Measured properties

- Ca (α, fcc, Fm-3m, 4 atoms per cell, 298 K): volume of the conventional unit cell (measured) 172.9 Å³, or 43.23 Å³ per atom
- FeSb2 (Pnnm, 6 atoms per cell, diffraction): volume of the conventional unit cell (measured) 125.6 Å³, or 20.94 Å³ per atom
- Ca2MnO4 (I41/acd, 56 atoms per cell, X-ray powder diffraction): volume of the conventional unit cell (measured) 648.9 Å³, or 11.59 Å³ per atom
- K2Sn2O3 (R-3m, hexagonal axes, 21 atoms per cell, diffraction): volume of the conventional unit cell (measured) 446.8 Å³, or 21.28 Å³ per atom
- Gd (hcp, P63/mmc, 2 atoms per cell, 293 K): volume of the conventional unit cell (measured) 65.68 Å³, or 32.84 Å³ per atom
- Be2Te7Cl6 (Pnnm, Z = 2, diffraction): volume of the conventional unit cell (measured) 878.7 Å³, or 29.29 Å³ per atom
- ZnPbF6 (R-3, hexagonal axes, Z = 3, diffraction): volume of the conventional unit cell (measured) 332.6 Å³, or 13.86 Å³ per atom
- Pr2Te2O7 (Fd-3m, 88 atoms per cell, diffraction): volume of the conventional unit cell (measured) 1215 Å³, or 13.81 Å³ per atom
- K4ZnW3O12 (P-1, Z = 2, diffraction): volume of the conventional unit cell (measured) 702.5 Å³, or 17.56 Å³ per atom
- Cs2TcF6 (P-3m1, 9 atoms per cell, single crystal, 200 K, single-crystal X-ray diffraction): volume of the conventional unit cell (measured) 167.9 Å³, or 18.66 Å³ per atom
- SmCu2In (MnCu2Al type, Fm-3m, Z = 4): volume of the conventional unit cell (measured) 305.1 Å³, or 19.07 Å³ per atom
- TmIr2 (MgCu2 type (C15), Fd-3m, 24 atoms per cell): volume of the conventional unit cell (measured) 418.2 Å³, or 17.42 Å³ per atom